Experiments find that LiFe5O8 (α, inverse spinel, P4332, Z = 4, heated in air at 850 C) has a volume of the unit cell of 579.7 Å³.
Experiment gives CeB4 (tetragonal, P4/mbm, Z = 4) a volume of the unit cell of 212.3 Å³.
Experiment gives C7H10BrNO4S (P-1, Z = 2, 298 K, diffraction) a volume of the unit cell of 509 Å³.
Experiment gives ThSe (NaCl type, Fm-3m, 8 atoms per cell, 298 K) a volume of the unit cell of 203.3 Å³.